DFT results

Ca2NbN3 in Cmc21, 300 K / r²SCAN / lattice heat conductivity 17 W m⁻¹ K⁻¹ / lattice thermal conductivity κ_pure of isotopically pure material 17 W m⁻¹ K⁻¹ / κ_L at 100 nm grain size 9.4 W m⁻¹ K⁻¹ / lattice heat diffusivity 8.4 mm²/s / constant-volume heat capacity 1.97 MJ/(m³ K) / heat-capacity-weighted anharmonic phonon linewidth as a percentage of frequency 1.2
InGa2AlO6 in C2/c, at 600 K / r²SCAN / lattice heat conductivity 6.1 W m⁻¹ K⁻¹ / lattice thermal conductivity κ_pure of isotopically pure material 6.1 W m⁻¹ K⁻¹ / κ_L at 100 nm grain size 4.0 W m⁻¹ K⁻¹ / lattice heat diffusivity 1.8 mm²/s / constant-volume heat capacity 3.43 MJ/(m³ K) / heat-capacity-weighted anharmonic phonon linewidth as a percentage of frequency 2.7
Ru3IrO8 in Immm, 300 K / r²SCAN / lattice thermal conductivity along the a axis 92 W m⁻¹ K⁻¹ / lattice thermal conductivity along [010] 59 W m⁻¹ K⁻¹ / lattice thermal conductivity κ_l in the c direction 52 W m⁻¹ K⁻¹
CaZnO2 in Pna21, 300 K / r²SCAN / lattice thermal conductivity along the a axis 5.7 W m⁻¹ K⁻¹ / lattice thermal conductivity along [010] 6.1 W m⁻¹ K⁻¹ / lattice thermal conductivity κ_l in the c direction 7.8 W m⁻¹ K⁻¹
NiGaV3Se8 in R3m, 600 K / r²SCAN / lattice thermal conductivity along the a axis 1.6 W m⁻¹ K⁻¹ / lattice thermal conductivity along [010] 1.6 W m⁻¹ K⁻¹ / lattice thermal conductivity κ_l in the c direction 0.88 W m⁻¹ K⁻¹
Sr3V2O3S4 in P63, at 600 K / r²SCAN / lattice heat conductivity 0.83 W m⁻¹ K⁻¹ / lattice thermal conductivity κ_pure of isotopically pure material 0.84 W m⁻¹ K⁻¹ / κ_L at 100 nm grain size 0.76 W m⁻¹ K⁻¹ / lattice heat diffusivity 0.42 mm²/s / constant-volume heat capacity 1.98 MJ/(m³ K) / heat-capacity-weighted anharmonic phonon linewidth as a percentage of frequency 6.1
ZnAlAsSe in R3m, 300 K / r²SCAN / lattice thermal conductivity along the a axis 19 W m⁻¹ K⁻¹ / lattice thermal conductivity along [010] 19 W m⁻¹ K⁻¹ / lattice thermal conductivity κ_l in the c direction 16 W m⁻¹ K⁻¹
BiMgIrO6 in P-31c, 600 K / r²SCAN / lattice heat conductivity 2.5 W m⁻¹ K⁻¹ / lattice thermal conductivity κ_pure of isotopically pure material 2.5 W m⁻¹ K⁻¹ / κ_L at 100 nm grain size 2.1 W m⁻¹ K⁻¹ / lattice heat diffusivity 0.77 mm²/s / constant-volume heat capacity 3.21 MJ/(m³ K) / heat-capacity-weighted anharmonic phonon linewidth as a percentage of frequency 4.4
Ca3CoScO6 in R-3c, 300 K / r²SCAN+U / lattice thermal conductivity along the a axis 6.6 W m⁻¹ K⁻¹ / lattice thermal conductivity along [010] 6.6 W m⁻¹ K⁻¹ / lattice thermal conductivity κ_l in the c direction 14 W m⁻¹ K⁻¹
Bi2Se3 in P-3m1, at 300 K / r²SCAN+rVV10 / lattice thermal conductivity along the a axis 2.9 W m⁻¹ K⁻¹ / lattice thermal conductivity along [010] 2.9 W m⁻¹ K⁻¹ / lattice thermal conductivity κ_l in the c direction 0.74 W m⁻¹ K⁻¹ [experiment: Bi2Se3 (R-3m): thermal conductivity = 1.74 W/(m K) (in the basal plane, 300 K, less the electrons' part, lattice part), thermal conductivity = 2.4 W/(m K) (298 K)]
hexagonal InGaO3, 300 K / r²SCAN / lattice heat conductivity 23 W m⁻¹ K⁻¹ / lattice thermal conductivity κ_pure of isotopically pure material 23 W m⁻¹ K⁻¹ / κ_L at 100 nm grain size 11 W m⁻¹ K⁻¹ / lattice heat diffusivity 8.4 mm²/s / constant-volume heat capacity 2.77 MJ/(m³ K) / heat-capacity-weighted anharmonic phonon linewidth as a percentage of frequency 1.6
LBO (LBO) in Pna21, 600 K / r²SCAN / lattice thermal conductivity along the a axis 2.9 W m⁻¹ K⁻¹ / lattice thermal conductivity along [010] 2.9 W m⁻¹ K⁻¹ / lattice thermal conductivity κ_l in the c direction 4.2 W m⁻¹ K⁻¹
Ni2P5O15 in P2/c, 300 K / r²SCAN+U (remark: metallic, and in good metals electrons carry most of the heat; the lattice part leaves out scattering by electrons, so may be too high) / lattice heat conductivity 1.8 W m⁻¹ K⁻¹ / lattice thermal conductivity κ_pure of isotopically pure material 1.8 W m⁻¹ K⁻¹ / κ_L at 100 nm grain size 1.6 W m⁻¹ K⁻¹ / lattice heat diffusivity 0.80 mm²/s / constant-volume heat capacity 2.21 MJ/(m³ K) / heat-capacity-weighted anharmonic phonon linewidth as a percentage of frequency 2.9
Ba2Cd2Sb3 in C2/m, 300 K / r²SCAN+rVV10 / lattice thermal conductivity along the a axis 1.1 W m⁻¹ K⁻¹ / lattice thermal conductivity along [010] 1.6 W m⁻¹ K⁻¹ / lattice thermal conductivity κ_l in the c direction 1.3 W m⁻¹ K⁻¹
Cu2BeSnTe4 in I-4, 300 K / r²SCAN+rVV10 / lattice thermal conductivity along the a axis 9.8 W m⁻¹ K⁻¹ / lattice thermal conductivity along [010] 9.8 W m⁻¹ K⁻¹ / lattice thermal conductivity κ_l in the c direction 8.3 W m⁻¹ K⁻¹
In2O3 in Pbcn, at 600 K / r²SCAN / lattice heat conductivity 5.6 W m⁻¹ K⁻¹ / lattice thermal conductivity κ_pure of isotopically pure material 5.6 W m⁻¹ K⁻¹ / κ_L at 100 nm grain size 3.9 W m⁻¹ K⁻¹ / lattice heat diffusivity 1.8 mm²/s / constant-volume heat capacity 3.16 MJ/(m³ K) / heat-capacity-weighted anharmonic phonon linewidth as a percentage of frequency 4.2
LiAl(PO4)(OH) in P-1, 300 K / r²SCAN / lattice heat conductivity 9.9 W m⁻¹ K⁻¹ / lattice thermal conductivity κ_pure of isotopically pure material 10 W m⁻¹ K⁻¹ / κ_L at 100 nm grain size 6.9 W m⁻¹ K⁻¹ / lattice heat diffusivity 3.6 mm²/s / constant-volume heat capacity 2.73 MJ/(m³ K) / heat-capacity-weighted anharmonic phonon linewidth as a percentage of frequency 2.1
Mg3Ni5O8 in R-3m, 600 K / r²SCAN+U / lattice heat conductivity 9.9 W m⁻¹ K⁻¹ / lattice thermal conductivity κ_pure of isotopically pure material 10 W m⁻¹ K⁻¹ / κ_L at 100 nm grain size 6.7 W m⁻¹ K⁻¹ / lattice heat diffusivity 2.3 mm²/s / constant-volume heat capacity 4.20 MJ/(m³ K) / heat-capacity-weighted anharmonic phonon linewidth as a percentage of frequency 3.0
Sr3B2Se6 in C2/c, 300 K / r²SCAN+rVV10 / lattice thermal conductivity along the a axis 1.4 W m⁻¹ K⁻¹ / lattice thermal conductivity along [010] 1.2 W m⁻¹ K⁻¹ / lattice thermal conductivity κ_l in the c direction 1.0 W m⁻¹ K⁻¹
Cu3NbSe2S2 in Cmm2, 600 K / r²SCAN / lattice thermal conductivity along the a axis 2.4 W m⁻¹ K⁻¹ / lattice thermal conductivity along [010] 2.3 W m⁻¹ K⁻¹ / lattice thermal conductivity κ_l in the c direction 2.4 W m⁻¹ K⁻¹
scheelite-type hafnium germanate, 300 K / r²SCAN / lattice heat conductivity 12 W m⁻¹ K⁻¹ / lattice thermal conductivity κ_pure of isotopically pure material 13 W m⁻¹ K⁻¹ / κ_L at 100 nm grain size 7.5 W m⁻¹ K⁻¹ / lattice heat diffusivity 4.3 mm²/s / constant-volume heat capacity 2.87 MJ/(m³ K) / heat-capacity-weighted anharmonic phonon linewidth as a percentage of frequency 1.1
SrGaGeH in P3m1, at 300 K / r²SCAN / lattice thermal conductivity along the a axis 9.9 W m⁻¹ K⁻¹ / lattice thermal conductivity along [010] 9.9 W m⁻¹ K⁻¹ / lattice thermal conductivity κ_l in the c direction 6.1 W m⁻¹ K⁻¹
BaGdAgS3 in Cmcm, at 600 K / r²SCAN+rVV10 / lattice heat conductivity 1.0 W m⁻¹ K⁻¹ / lattice thermal conductivity κ_pure of isotopically pure material 1.0 W m⁻¹ K⁻¹ / κ_L at 100 nm grain size 0.88 W m⁻¹ K⁻¹ / lattice heat diffusivity 0.62 mm²/s / constant-volume heat capacity 1.68 MJ/(m³ K) / heat-capacity-weighted anharmonic phonon linewidth as a percentage of frequency 5.2
NiCr2S4 in C2/m, 600 K / r²SCAN / lattice thermal conductivity along the a axis 2.2 W m⁻¹ K⁻¹ / lattice thermal conductivity along [010] 3.8 W m⁻¹ K⁻¹ / lattice thermal conductivity κ_l in the c direction 3.0 W m⁻¹ K⁻¹
GdCuO3 in Pnma, at 600 K / r²SCAN / lattice thermal conductivity along the a axis 3.0 W m⁻¹ K⁻¹ / lattice thermal conductivity along [010] 6.5 W m⁻¹ K⁻¹ / lattice thermal conductivity κ_l in the c direction 3.9 W m⁻¹ K⁻¹
NiHfCl6 in P-31c, at 300 K / r²SCAN+U+rVV10 / lattice heat conductivity 2.2 W m⁻¹ K⁻¹ / lattice thermal conductivity κ_pure of isotopically pure material 2.2 W m⁻¹ K⁻¹ / κ_L at 100 nm grain size 1.7 W m⁻¹ K⁻¹ / lattice heat diffusivity 1.4 mm²/s / constant-volume heat capacity 1.60 MJ/(m³ K) / heat-capacity-weighted anharmonic phonon linewidth as a percentage of frequency 2.3
Sr6ScGa(BO3)6 in R-3, 600 K / r²SCAN / lattice heat conductivity 1.6 W m⁻¹ K⁻¹ / lattice thermal conductivity κ_pure of isotopically pure material 1.6 W m⁻¹ K⁻¹ / κ_L at 100 nm grain size 1.4 W m⁻¹ K⁻¹ / lattice heat diffusivity 0.53 mm²/s / constant-volume heat capacity 3.01 MJ/(m³ K) / heat-capacity-weighted anharmonic phonon linewidth as a percentage of frequency 4.7
NiU2O6 in P321, 600 K / r²SCAN+U / lattice thermal conductivity along the a axis 2.7 W m⁻¹ K⁻¹ / lattice thermal conductivity along [010] 2.7 W m⁻¹ K⁻¹ / lattice thermal conductivity κ_l in the c direction 3.7 W m⁻¹ K⁻¹
UNCl (uranium nitride chloride) in P4/nmm, 300 K / r²SCAN / lattice thermal conductivity along the a axis 8.3 W m⁻¹ K⁻¹ / lattice thermal conductivity along [010] 8.3 W m⁻¹ K⁻¹ / lattice thermal conductivity κ_l in the c direction 0.85 W m⁻¹ K⁻¹
normal spinel magnesium orthostannate, 600 K / r²SCAN / lattice heat conductivity 13 W m⁻¹ K⁻¹ / lattice thermal conductivity κ_pure of isotopically pure material 13 W m⁻¹ K⁻¹ / κ_L at 100 nm grain size 8.0 W m⁻¹ K⁻¹ / lattice heat diffusivity 3.8 mm²/s / constant-volume heat capacity 3.39 MJ/(m³ K) / heat-capacity-weighted anharmonic phonon linewidth as a percentage of frequency 2.9
Mg2MnF6 in P-31m, 600 K / r²SCAN+U / lattice thermal conductivity along the a axis 4.3 W m⁻¹ K⁻¹ / lattice thermal conductivity along [010] 4.3 W m⁻¹ K⁻¹ / lattice thermal conductivity κ_l in the c direction 3.3 W m⁻¹ K⁻¹
CdGa4As4Se in R3m, 600 K / r²SCAN / lattice thermal conductivity along the a axis 6.3 W m⁻¹ K⁻¹ / lattice thermal conductivity along [010] 6.3 W m⁻¹ K⁻¹ / lattice thermal conductivity κ_l in the c direction 2.4 W m⁻¹ K⁻¹